Task: estimate the r2SCAN result for CrRh2Al8 (Immm) (remark: metallic, and in good metals electrons carry most of the heat).
Answer: bulk over shear modulus 1.59, longitudinal sound speed 6.99 km/s, transverse sound speed 4.09 km/s, mean sound speed 4.54 km/s, Debye temperature 552 K and minimum lattice thermal conductivity 1.4 W/(m K)

Q: What does r2SCAN give for ZnPtNiZr (No. 119) (remark: metallic, and in good metals electrons carry most of the heat)?
A: The bulk over shear modulus is 3.91, the longitudinal sound speed is 4.46 km/s, the transverse sound speed is 1.95 km/s, the mean sound speed is 2.20 km/s, the Debye temperature is 265 K and the minimum lattice thermal conductivity is 0.76 W/(m K).

Task: estimate the r2SCAN result for Ga$_3$Fe$_2$ (No. 164) (remark: metallic, and in good metals electrons carry most of the heat).
Answer: bulk over shear modulus 1.80, longitudinal sound speed 5.09 km/s, transverse sound speed 2.88 km/s, mean sound speed 3.20 km/s, Debye temperature 389 K and minimum lattice thermal conductivity 1.0 W/(m K)

Task: estimate the r2SCAN+U result for BaSn2VF8 (P-1).
Answer: bulk over shear modulus 1.67, longitudinal sound speed 3.52 km/s, transverse sound speed 2.03 km/s, mean sound speed 2.25 km/s, Debye temperature 264 K and minimum lattice thermal conductivity 0.65 W/(m K)

Task: estimate the r2SCAN+U result for spinel zinc ferrite.
Answer: bulk over shear modulus 2.45, longitudinal sound speed 7.32 km/s, transverse sound speed 3.76 km/s, mean sound speed 4.21 km/s, Debye temperature 568 K and minimum lattice thermal conductivity 1.7 W/(m K)
Measurements on it find a longitudinal speed of sound of 7.276 km/s (Hill average of ultrasonic elastic constants of Li et al.), a transverse speed of sound of 3.425 km/s (single crystal, Hill average of ultrasonic elastic constants of Watanabe et al.), a mean speed of sound of 4.192 km/s (Hill average of ultrasonic elastic constants of Li et al.) and a Debye temperature of 518.8 K (single crystal, from elastic constants, from ultrasonic elastic constants of Watanabe et al.).

Task: estimate the r2SCAN result for MgCu3Zn2 (P63/mmc) (remark: metallic, and in good metals electrons carry most of the heat).
Answer: bulk over shear modulus 2.18, longitudinal sound speed 4.81 km/s, transverse sound speed 2.57 km/s, mean sound speed 2.87 km/s, Debye temperature 358 K and minimum lattice thermal conductivity 0.97 W/(m K)

Q: What does r2SCAN give for GaIr$_2$SrSi (No. 129) (remark: metallic, and in good metals electrons carry most of the heat)?
A: The bulk over shear modulus is 2.33, the longitudinal sound speed is 4.68 km/s, the transverse sound speed is 2.44 km/s, the mean sound speed is 2.73 km/s, the Debye temperature is 310 K and the minimum lattice thermal conductivity is 0.77 W/(m K).

Q: What does r2SCAN give for Ca3Ni6IrB2 (R-3m) (remark: metallic, and in good metals electrons carry most of the heat)?
A: The bulk over shear modulus is 2.12, the longitudinal sound speed is 5.44 km/s, the transverse sound speed is 2.93 km/s, the mean sound speed is 3.27 km/s, the Debye temperature is 409 K and the minimum lattice thermal conductivity is 1.1 W/(m K).

Q: What does r2SCAN give for Sr$_3$GeO$_5$ (No. 140)?
A: The bulk over shear modulus is 1.66, the longitudinal sound speed is 5.53 km/s, the transverse sound speed is 3.20 km/s, the mean sound speed is 3.55 km/s, the Debye temperature is 431 K and the minimum lattice thermal conductivity is 1.1 W/(m K).

Task: estimate the r2SCAN+rVV10 result for TiZrSe$_4$ (No. 10).
Answer: bulk over shear modulus 1.45, longitudinal sound speed 3.64 km/s, transverse sound speed 2.18 km/s, mean sound speed 2.41 km/s, Debye temperature 249 K and minimum lattice thermal conductivity 0.54 W/(m K)

Q: What does r2SCAN give for Sc$_2$Se$_3$O$_{12}$ (No. 14)?
A: The bulk over shear modulus is 1.24, the longitudinal sound speed is 4.64 km/s, the transverse sound speed is 2.89 km/s, the mean sound speed is 3.18 km/s, the Debye temperature is 384 K and the minimum lattice thermal conductivity is 0.95 W/(m K).

Q: What does r2SCAN give for CaIrAl2 (Pnma) (remark: metallic, and in good metals electrons carry most of the heat)?
A: The bulk over shear modulus is 2.11, the longitudinal sound speed is 5.21 km/s, the transverse sound speed is 2.81 km/s, the mean sound speed is 3.13 km/s, the Debye temperature is 350 K and the minimum lattice thermal conductivity is 0.85 W/(m K).

Q: What does r2SCAN give for PtNi (No. 10) (remark: metallic, and in good metals electrons carry most of the heat)?
A: The bulk over shear modulus is 2.47, the longitudinal sound speed is 4.62 km/s, the transverse sound speed is 2.37 km/s, the mean sound speed is 2.65 km/s, the Debye temperature is 334 K and the minimum lattice thermal conductivity is 0.93 W/(m K).

Q: What does r2SCAN give for VBi$_6$O$_{12}$ (No. 148) (remark: metallic, and in good metals electrons carry most of the heat)?
A: The bulk over shear modulus is 3.34, the longitudinal sound speed is 3.67 km/s, the transverse sound speed is 1.70 km/s, the mean sound speed is 1.91 km/s, the Debye temperature is 233 K and the minimum lattice thermal conductivity is 0.66 W/(m K).

Task: estimate the r2SCAN result for Ni$_4$V$_3$P$_4$ (No. 6) (remark: metallic, and in good metals electrons carry most of the heat).
Answer: bulk over shear modulus 1.87, longitudinal sound speed 7.09 km/s, transverse sound speed 3.96 km/s, mean sound speed 4.41 km/s, Debye temperature 568 K and minimum lattice thermal conductivity 1.6 W/(m K)

Q: What does r2SCAN give for Mn$_3$NbTi$_2$ (No. 123) (remark: metallic, and in good metals electrons carry most of the heat)?
A: The bulk over shear modulus is 1.76, the longitudinal sound speed is 5.80 km/s, the transverse sound speed is 3.30 km/s, the mean sound speed is 3.66 km/s, the Debye temperature is 453 K and the minimum lattice thermal conductivity is 1.2 W/(m K).

Q: What does r2SCAN give for Ga$_2$NbTa$_3$C$_2$ (No. 156) (remark: metallic, and in good metals electrons carry most of the heat)?
A: The bulk over shear modulus is 1.71, the longitudinal sound speed is 5.59 km/s, the transverse sound speed is 3.20 km/s, the mean sound speed is 3.56 km/s, the Debye temperature is 437 K and the minimum lattice thermal conductivity is 1.1 W/(m K).

Q: What does r2SCAN give for Gd2Ge2O7 (P-1)?
A: The bulk over shear modulus is 2.74, the longitudinal sound speed is 5.19 km/s, the transverse sound speed is 2.57 km/s, the mean sound speed is 2.89 km/s, the Debye temperature is 364 K and the minimum lattice thermal conductivity is 1.0 W/(m K).

Task: estimate the r2SCAN result for ZnAlCr4S8 (zinc aluminum chromium sulfide) (F-43m) (remark: metallic, and in good metals electrons carry most of the heat).
Answer: bulk over shear modulus 2.02, longitudinal sound speed 6.37 km/s, transverse sound speed 3.48 km/s, mean sound speed 3.88 km/s, Debye temperature 442 K and minimum lattice thermal conductivity 1.1 W/(m K)

Task: estimate the r2SCAN result for CrSi2-type vanadium digermanide (remark: metallic, and in good metals electrons carry most of the heat).
Answer: bulk over shear modulus 1.27, longitudinal sound speed 6.28 km/s, transverse sound speed 3.90 km/s, mean sound speed 4.30 km/s, Debye temperature 525 K and minimum lattice thermal conductivity 1.3 W/(m K)

Task: estimate the r2SCAN+U result for Ba4CaCu2Cr4F28 (C2).
Answer: bulk over shear modulus 2.47, longitudinal sound speed 4.10 km/s, transverse sound speed 2.10 km/s, mean sound speed 2.35 km/s, Debye temperature 292 K and minimum lattice thermal conductivity 0.80 W/(m K)

Q: What does r2SCAN give for InZn$_3$AgS$_5$ (No. 1)?
A: The bulk over shear modulus is 2.71, the longitudinal sound speed is 4.82 km/s, the transverse sound speed is 2.39 km/s, the mean sound speed is 2.69 km/s, the Debye temperature is 288 K and the minimum lattice thermal conductivity is 0.69 W/(m K).

Task: estimate the r2SCAN result for calcium scandium silicate (No. 230).
Answer: bulk over shear modulus 1.77, longitudinal sound speed 8.47 km/s, transverse sound speed 4.81 km/s, mean sound speed 5.34 km/s, Debye temperature 705 K and minimum lattice thermal conductivity 2.0 W/(m K)

Q: What does r2SCAN+U give for Fe$_3$As$_2$O$_{16}$ (No. 1)?
A: The bulk over shear modulus is 2.19, the longitudinal sound speed is 4.49 km/s, the transverse sound speed is 2.39 km/s, the mean sound speed is 2.67 km/s, the Debye temperature is 334 K and the minimum lattice thermal conductivity is 0.91 W/(m K).